Rb
Atomic electron affinity: 47 kJ/mol

Rn
Atomic electron affinity: no stable anion

Hg
Atomic electron affinity: no stable anion

Ge
Atomic electron affinity: 119 kJ/mol

Fe
Atomic electron affinity: 15 kJ/mol

As
Atomic electron affinity: 78 kJ/mol

Cd
Atomic electron affinity: no stable anion

B
Atomic electron affinity: 27 kJ/mol

Sb
Atomic electron affinity: 101 kJ/mol

Al
Atomic electron affinity: 42 kJ/mol